DFT results

Task: estimate the GGA-PBEsol result for Se₅TaV in I4mm.
Answer: density of states N(E) averaged over approximately EF ± 0.2 eV 0.662 states/eV per atom, spin polarization near the Fermi level 2.59 % and maximum site-projected spin moment 0.085 μ_B

Q: What does rev-vdW-DF2 give for a two-dimensional structure of CdSeSiTe₂ (bilayer, 180° twist, Te on top of Se) (remark: doubtful)?
A: The density of states N(E) averaged over approximately EF ± 0.2 eV is 0.389 states/eV per atom.

Q: What does GGA-PBE give for a (110)-oriented surface of B2 AuMg (4.6 Å thick) (remark: doubtful)?
A: The density of states N(E) averaged over approximately EF ± 0.2 eV is 0.438 states/eV per atom.

Q: What does LDA give for N₄NbZr₃ in P-6m2?
A: The density of states N(E) averaged over approximately EF ± 0.2 eV is 0.378 states/eV per atom.

Task: estimate the PBE+D3(BJ) result for HfSeTe in R3m (on the lattice of MoSeTe).
Answer: density of states N(E) averaged over approximately EF ± 0.2 eV 0.820 states/eV per atom and average Fermi velocity 3.501 10⁵ m/s

Q: What does r²SCAN give for CsCl-type cobalt monoaluminide (-1.5% equibiaxial strain in (001))?
A: The density of states N(E) averaged over approximately EF ± 0.2 eV is 0.358 states/eV per atom, the average Fermi velocity is 2.915 10⁵ m/s, the Drude plasma energy ħω_p averaged over directions is 3.852 eV, the in-plane Drude plasma frequency is 3.746 eV, the Drude ħω_p (c-axis component) is 4.057 eV and the direction-averaged resistivity scaling figure of merit (ρ0λ) is 18.91 10⁻¹⁶ Ω m².

Q: What does GGA-PBE give for Al₄CuRu in P4/mmm (remark: doubtful: the k-mesh, or the interpolation on it, may be too coarse)?
A: The density of states N(E) averaged over approximately EF ± 0.2 eV is 0.349 states/eV per atom.

Task: estimate the GGA-PBEsol result for AsAuGaP in P3m1 (with the lattice vectors of InGaPAs).
Answer: density of states N(E) averaged over approximately EF ± 0.2 eV 0.801 states/eV per atom and average Fermi velocity 3.942 10⁵ m/s

Task: estimate the GGA-PBEsol result for YNi₂B₂C (yttrium nickel borocarbide) in I4/mmm.
Answer: density of states N(E) averaged over approximately EF ± 0.2 eV 0.476 states/eV per atom, Drude plasma energy ħω_p averaged over directions 4.578 eV, in-plane Drude plasma frequency 4.768 eV, Drude ħω_p (c-axis component) 4.173 eV, direction-averaged resistivity scaling figure of merit (ρ0λ) 10.08 10⁻¹⁶ Ω m² and basal-plane resistivity scaling figure of merit (ρ0λ) 9.265 10⁻¹⁶ Ω m²
In the lab, it shows a plasma energy of 4.25 eV (by reflectance and electron energy loss) and a plasma energy of 4.25 eV (reflectance and EELS).

Q: What does AM05 give for Au (gold)?
A: The density of states N(E) averaged over approximately EF ± 0.2 eV is 0.281 states/eV per atom, the average Fermi velocity is 13.47 10⁵ m/s, the modulus of rigidity (Hill average) is 25.98 GPa, the Young's modulus (Voigt–Reuss–Hill average) is 74.24 GPa, the elastic stiffness c11 is 193.0 GPa and the elastic stiffness c12 is 164.4 GPa.
Experimentally, it has a shear modulus of 27 GPa, a Young's modulus of 79 GPa (fcc, 293 K, annealed), a C11 of 201.6 GPa (single crystal, 0 K) and a C12 of 157 GPa (single crystal, 298 K, adiabatic).

Q: What does vdW-DF-C09 give for CdTi in P4/nmm (+3% equibiaxial strain in (001))?
A: The density of states N(E) averaged over approximately EF ± 0.2 eV is 0.776 states/eV per atom, the average Fermi velocity is 3.034 10⁵ m/s and the ⟨σ∥⟩ (tension positive) is 3.274 GPa.

Q: What does WC give for Al₃Rh in Pm-3m?
A: The density of states N(E) averaged over approximately EF ± 0.2 eV is 0.315 states/eV per atom.

Q: What does PBE+SOC give for Ta2Mo3 in R-3m?
A: The density of states N(E) averaged over approximately EF ± 0.2 eV is 0.490 states/eV per atom.

Task: estimate the r²SCAN+SOC result for AuIn₂Sn in P-6m2.
Answer: density of states N(E) averaged over approximately EF ± 0.2 eV 0.442 states/eV per atom

Q: What does r²SCAN give for B32 InNa?
A: The density of states N(E) averaged over approximately EF ± 0.2 eV is 0.155 states/eV per atom and the average Fermi velocity is 7.110 10⁵ m/s.

Task: estimate the r²SCAN result for a (001)-oriented surface of PdSi (palladium monosilicide) in P4/nmm (15.1 Å thick) (remark: doubtful).
Answer: density of states N(E) averaged over approximately EF ± 0.2 eV 0.203 states/eV per atom

Q: What does BLYP give for rhombohedral elemental bismuth in R-3m (remark: doubtful: it relaxed to a cell whose proportions differ from the given one's by over 8%)?
A: The density of states N(E) averaged over approximately EF ± 0.2 eV is 0.106 states/eV per atom.

Q: What does GGA-PBE give for Ti (titanium) in P6/mmm (ε_biax = -1.5% in the (0001) plane, all other strains zero)?
A: The density of states N(E) averaged over approximately EF ± 0.2 eV is 0.948 states/eV per atom and the average Fermi velocity is 2.530 10⁵ m/s.

Q: What does r²SCAN give for bcc elemental tantalum (+0.75% equibiaxial strain in (001))?
A: The density of states N(E) averaged over approximately EF ± 0.2 eV is 1.262 states/eV per atom, the average Fermi velocity is 6.130 10⁵ m/s, the Drude plasma energy ħω_p averaged over directions is 8.795 eV, the in-plane Drude plasma frequency is 8.721 eV, the Drude ħω_p (c-axis component) is 8.941 eV and the direction-averaged resistivity scaling figure of merit (ρ0λ) is 4.362 10⁻¹⁶ Ω m².
When unstrained Ta (Im-3m) is measured, the plasma energy is 6.2 eV and the plasma energy is 7.2 eV (295 K, Drude fit).

Q: What does RPBE give for L10 AuCu in P4/mmm?
A: The density of states N(E) averaged over approximately EF ± 0.2 eV is 0.265 states/eV per atom and the average Fermi velocity is 13.25 10⁵ m/s.

Q: What does GGA-PBEsol give for C15 TaV₂ in Fd-3m (at 2 GPa)?
A: The density of states N(E) averaged over approximately EF ± 0.2 eV is 1.288 states/eV per atom, the Drude plasma energy ħω_p averaged over directions is 3.502 eV and the direction-averaged resistivity scaling figure of merit (ρ0λ) is 8.619 10⁻¹⁶ Ω m².

Q: What does RPBE give for Co₃Ge₂SiTi₃ in P-6 (shear strain of +4.5% between the [11-20] and [1-100] directions)?
A: The density of states N(E) averaged over approximately EF ± 0.2 eV is 0.753 states/eV per atom.

Task: estimate the GGA-PBE result for α-elemental thallium (at 1 GPa).
Answer: density of states N(E) averaged over approximately EF ± 0.2 eV 0.430 states/eV per atom and average Fermi velocity 11.03 10⁵ m/s

Q: What does GGA-PBE give for Si₂TaTi in P-6m2 (uniaxial strain ∥ [001]: +2.4%)?
A: The density of states N(E) averaged over approximately EF ± 0.2 eV is 0.509 states/eV per atom and the average Fermi velocity is 5.637 10⁵ m/s.